First-principles data

crystal  space group  system  expt.  functional  remark  result
(1 2 0) orthorhombic ZnCd3Te4 surface  Pmn2_1  -  -  r²SCAN+rVV10  -  surface energy 0.35 J/m²
hexagonal Ba5Sb3  P6_3/mcm  -  -  r²SCAN+rVV10  -  electron mass (in the ab plane) 1.6 m_e; electron mass (along c) 0.13 m_e
monoclinic Cu2Ge2Te3  Cm  -  -  r²SCAN+rVV10  -  density 6.01 g/cm³; energy above competing phases 27 meV/atom; cohesive energy 3.48 eV/atom; states at Fermi level 0.13 per eV per atom
hexagonal CuNiMg4  P6_222  -  -  r2SCAN  -  field gradient Vzz (Ni) -2.53 ×10²¹ V/m²; field gradient's asymmetry (Ni) 0.05; quadrupole coupling size (Ni) 9.92 MHz; highest NQR line (Ni) 4.96 MHz; field gradient Vzz (Cu) -5.57 ×10²¹ V/m²; field gradient's asymmetry (Cu) 0.18
tetragonal GaIn2Sc4N7  I4mm  -  -  MACE-MPA-0 (machine-learned potential)  -  volume 11.7 Å³ per atom
tetragonal K2TeBrCl5  I4mm  uniaxial strain ε = +2.4% along [100]  -  PBEsol  -  volume 29.2 Å³ per atom
monoclinic PdNi2Te2  C2/c  -  -  r2SCAN  -  electrons per atom (filled shells, Ni 3d) 8.9; band centre from the Fermi level (filled shells, Ni 3d) -1.60 eV; electrons per atom (filled shells, Pd 4d) 9.3; band centre from the Fermi level (filled shells, Pd 4d) -3.38 eV; electrons per atom (filled shells, Te 5s) 1.8; band centre from the Fermi level (filled shells, Te 5s) -12.36 eV
orthorhombic Ni3Ta2S8  Pbam  -  -  r²SCAN + SOC  The undoped crystal's own electrons and holes change the coefficient by 10 μV/K or more up to 10¹⁹ per cm³ at 600 K and up to 10²⁰ at 900 K, and the second set's often at heavier doping and lower temperature too. Those values, of which some even have their sign reversed, hang on the gap, and on giving electrons and holes the same relaxation time. r2SCAN usually makes a gap too narrow  undoped Seebeck coefficient with scattering by density of states (600 K) -560 μV/K; undoped Seebeck coefficient with scattering by density of states (900 K) -399 μV/K
ZrPt2Se6  C2/m  -  -  LDA  -  hole mass (harmonic mean over directions) 0.474 m_e
tetragonal V4Am3SrO16  P-4m2  -  -  r2SCAN  -  plasma frequency 0.51 eV; rms Fermi velocity 0.55 ×10⁵ m/s; resistivity times mean free path 114 ×10⁻¹⁶ Ω m²; lowest plasma frequency 0.34 eV; highest plasma frequency 0.57 eV; resistivity times mean free path along best axis 95.3 ×10⁻¹⁶ Ω m²
monoclinic ZnCu2SiTeS3  Cm  vacancy on the zinc sublattice (VZn)  -  r²SCAN with HSE06 band edges  -  unpaired electrons (charge 0) 0.00; unpaired electrons (charge -1) 1; unpaired electrons (charge -2) 0.00
beta-Ge3N4  P63/m  at 300 K  -  r2SCAN  -  cubic forces at classical thermal displacements percent of harmonic 13; four phonon percent of heat carrying phonons scattering 6; tunnelling percent of conductivity 0.00
monoclinic GaInCu4  C2/m  -  -  r2SCAN  -  unscreened plasma energy of free electrons 7.27 eV; least unscreened plasma energy over polarisations 6.28 eV; lowest plasmon 12.80 eV; plasmonic quality −ε1/ε2 at 633 nm 0.31; sunlight absorbed by an opaque piece 28 %; daylight through a 10 nm film 22 %
monoclinic GaCeCsSe4  P2_1/m  -  -  r²SCAN+rVV10  -  energy of formation -1.43 eV per atom
m-ZrO2  -  -  volume = 11.74 Å³/atom (diffraction)  LDA  -  volume 11.3 Å³ per atom
monoclinic SnHf2O  Cc  -  -  r2SCAN  -  volume 18.2 Å³ per atom